Compound; Symmetry; Case; experiment; Theory; Remark; Result
Nd2BiN; P4/nmm; -; -; r2SCAN+rVV10; -; "avg. Bader vol. (Nd) 20.6 Å^3; avg. Bader vol. (Bi) 47.0 Å^3; avg. Bader vol. (N) 15.3 Å^3"
RhSe; R3m; -; -; r²SCAN; -; "wavelength of the dip in R(λ) 620 nm; reflectance at the dip 48 %"
KCmSe2; R-3m; -; -; HSE; -; "theoretical Eg (direct) 2.78 eV; theoretical electronic band gap Eg with SOC included 2.62 eV"
filled skutterudite NdRu4Sb12; -; -; -; r²SCAN; -; "reflectivity at 450 nm 54 %; reflectivity at 550 nm 50 %; reflectivity at 633 nm 48 %; reflectivity at 650 nm 49 %"
GaS2; P-1; holes; -; HSE06 + spin-orbit coupling; -; "Seebeck coefficient at 600 K and a carrier concentration of 1e+18 cm⁻³ 766 μV/K; Seebeck coefficient at 600 K and a carrier concentration of 1e+19 cm⁻³ 568 μV/K; Seebeck coefficient at 600 K and a carrier concentration of 1e+20 cm⁻³ 370 μV/K; Seebeck coefficient at 600 K and a carrier concentration of 1e+21 cm⁻³ 174 μV/K"
GaGeH3CO3; R-3; -; -; r2SCAN+D4; -; formation enthalpy -1.13 eV/atom
CaMnNiP2; I-4m2; -; -; r²SCAN; -; "Mn 3d electron count per atom (filled states) 5.8; Mn 3d-band center vs. EF (occupied states) -2.96 eV; Ni 3d electron count per atom (filled states) 8.9; Ni 3d-band center vs. EF (occupied states) -2.18 eV; P 3p electron count per atom (filled states) 4.1; P 3p-band center vs. EF (occupied states) -4.55 eV"
Sr2AuAs; Fm-3m; -; -; HSE06 + spin-orbit coupling; -; "ratio of electrical conductivity to relaxation time at 600 K without doping 0.019 ×10¹⁸ per Ω m s; ratio of electrical conductivity to relaxation time at 900 K without doping 0.36 ×10¹⁸ per Ω m s"
zinc-blende ZnS; -; As atom occupying a S lattice site; -; DD-RSH-CAM; -; "(0/1-) charge transition level above the VBM 1.58 eV; (0/1-) charge transition level below the CBM 2.50 eV"
Sr5Mn2N6; C2/c; double counting: following, bands: r2scan, kelvin: 600; -; r2SCAN+DMFT at 600 K; -; smaller of the magnetic-ion shares of the valence and conduction band edge states in DMFT, taken as 0 when no gap exists or a wide band sets it 0.00 %
MnTiSb2O8; Cmmm; (010)-oriented surface, top layer 2 O, then MnTiSb2O4, from the bulk band edges; -; HSE; -; surface electron affinity χ 5.34 eV
Ca2ZnSi2O7; P-421m; -; volume 12.80 Å³/atom (diffraction); r2SCAN+D4; -; V/N 12.6 Å³ per atom
NiPd5As; P4/mmm; -; -; r²SCAN; -; max. atomic-sphere spin moment ms 1.37 μ_B
beta-Si3N4; P63/m; C on Si's site next to C on Si's site; -; PBE0; C_Si–C_Si(-4) may not be converged; (2-/4-) charge transition level above the VBM 4.95 eV
α-B; R-3m; -; B (β-rhombohedral, R-3m): electron mass 4.5 m_e; LDA; -; conduction-band effective mass 1.68 m₀
BaLa2Ga2As4; P-1; -; -; r²SCAN; -; "density 5.65 g/cm³; cohesive energy 4.24 eV/atom"
orthorhombic strontium carbonate (101) on a cubic carbon (100) substrate; -; -; -; r2SCAN+rVV10; -; "work of separation per unit area 0.19 J m⁻²; shortest interatomic distance across the interface 1.49 Å; interfacial dipole shift -2.33 eV"
cubic magnesium selenide (100) contacted by cubic ZrIr3 (100), fit 2; -; -; -; r2SCAN+rVV10 with HSE06 band edges; this method failed a lab check: a barrier's change between two metals on one substrate; "electron injection barrier 0.550 eV; hole injection barrier 1.99 eV"
Sc6Mg2B8F; P3m1; -; -; r²SCAN; the magnetic order is undecided; "largest local moment 0.08 μ_B; Js 0.03 T; Fermi-level spin polarization magnitude 0.00 %"
ZnIn2Te4; I-4; -; density 5.83 g/cm³ (defect chalcopyrite); r2SCAN+rVV10; -; "E_hull 0.0 meV per atom; cohesive energy 2.90 eV/atom; density 5.72 g/cm³; ΔEf with SOC -0.467 eV/atom"
CaPtOF2; Pmm2; -; -; r²SCAN; -; "density 7.19 g/cm³; Fermi-level density of states 0.07 per eV per atom"
Mg2Cd5Se7; R3m; -; -; PET-OMat-S+D3(BJ) (machine-learned potential); -; V/N 27.9 Å³ per atom
FePtCu; Imm2; -; -; HSE; -; "density of states within about 0.2 eV of the Fermi energy 0.345 states/eV per atom; spin polarization near EF -38.50 %; maximum local spin moment 3.526 μ_B"
ordered CaTe0.5S0.5; R-3m; -; -; r2SCAN+rVV10; -; "EFG Vzz (Ca) 0.135 ×10²¹ V/m²; (Vxx − Vyy)/Vzz at the Ca site 0.00; magnitude of the Ca quadrupole coupling constant 0.133 MHz; highest Ca NQR frequency 0.028 MHz; EFG Vzz (Te) 7.11 ×10²¹ V/m²; (Vxx − Vyy)/Vzz at the Te site 0.00"
KEuPO4; Pnma; -; -; r²SCAN; has imaginary modes; "most negative phonon frequency -49 cm^-1; maximum phonon wavenumber 1097 cm^-1; frequency of the highest longitudinal optical (LO) mode at the Γ point 1094 cm^-1"
K3(CO3)F; R-3c; F vacancy; -; DD-RSH-CAM; -; "(1+/0) charge transition level above the VBM 6.06 eV; (1+/0) charge transition level below the CBM 3.19 eV; (0/1-) charge transition level above the VBM 8.41 eV; (0/1-) charge transition level below the CBM 0.84 eV"
Ba3Ag3InTe6; Cmc21; -; -; r2SCAN+rVV10; -; "nearest-neighbour In–Te distance 2.78 Å; nearest-neighbour Ag–Te distance 2.80 Å; Ag–Ag nearest-neighbor distance 2.88 Å; nearest-neighbour Ba–Te distance 3.46 Å"
Pd2CuGa; Fm-3m; -; -; r²SCAN; elastically unstable; "elastic modulus c11 153 GPa; elastic modulus c12 185 GPa; elastic modulus c44 85.7 GPa"
MgIn2Ga; P4/mmm; -; -; r²SCAN; -; B0 49 GPa
ordered NaKS0.5Se0.5; P4mm; -; -; GGA-PBEsol; -; conduction-band effective mass 0.27 m₀
Al6PAs5; C222; +0.75% biaxial strain in the (001) plane; -; PET-MAD-S 1.6 (machine-learned potential); -; "direction-averaged lattice contribution to the thermal conductivity at 300 K 50.87 W/mK; directionally averaged lattice thermal conductivity at 300 K without isotope scattering 50.87 W/mK"
C38H32F2N2Si2; P-1; -; -; r2SCAN+rVV10; -; conduction-band effective mass 3.40 m₀